Mg11Cu4Zn9 (Cmmm) by r²SCAN -> E_f -0.07 eV/atom
olivine-type NaTbGeO4 by r²SCAN -> average self-force constant of Na 59 N/m, average self-force constant of Tb 241 N/m, average self-force constant of Ge 591 N/m, average self-force constant of O 228 N/m
Ba2SrBi2 (P-3m1) by r²SCAN -> elastic stiffness coefficient c33 36.49 GPa, elastic stiffness coefficient c44 15.22 GPa, max. Γ phonon freq. (computed cell) 102.5 cm⁻¹, formation energy referenced to the P-3m1 phases of Sr3Bi2 and Ba3Bi2 26.57 meV per atom, Poisson's ratio νH in the Hill approximation 0.317, isotropic aggregate VP 2.664 km/s
Mg3Cd3Se5Te (P3m1), -1.6% uniaxial deformation along [0001] by LDA (remark: doubtful: the cell isn't fully relaxed) -> uniaxial stress σ (positive in tension) -0.796 GPa
melt-quenched amorphous Ga7Ge27Si14Se6.8S45.2 by a learned potential -> density (d) 3.085 g/cm3, atom density 38.493 atoms/nm³, average coordination number 2.991
Ba4La2Cu6O13 (Fmmm) by r2SCAN shifted to the HSE06 gap -> n (E ∥ a, λ = 589 nm) 2.62, refractive index for 589 nm light polarised parallel to the b-axis 3.29, refractive index along the c axis at 589 nm 2.31
Sm2Nb2O7 (Fd-3m), double counting: following, bands: r2scan, kelvin: 600 by r2SCAN+DMFT at 600 K (remark: 4f levels left out) -> magnetic-ion character at the poorer band edge in DMFT, set to 0 if gapless or if a wide band determines the gap 0.00 %
Mn13Pd7Ga (C2) by r²SCAN -> E_f -0.38 eV/atom
Ag3CuS2 (P1) by r²SCAN -> hull distance 32 meV per atom, cohesive energy Ec 3.20 eV/atom, crystal density 5.98 g/cm3; vs experiment: Ag3CuS2 (jalpaite, I41/amd): density 6.93 g/cm³
pseudowollastonite (CaSiO3) (C2/c), La on Ca's site, site 4a at 0 0 0, in the growth that favours it most by r2SCAN with HSE06 band edges (remark: further charges may be stable) -> formation energy in the +1 charge state with the Fermi level at the valence band maximum -4.10 eV
BaSrBiSbO6 (P-1) by r²SCAN -> E_f -2.22 eV/atom
CdSbS2Br (C2/m) by HSE06+D3 -> average volume per atom 23.5 Å3/atom; vs experiment: volume 24.56 Å³/atom (293 K, diffraction)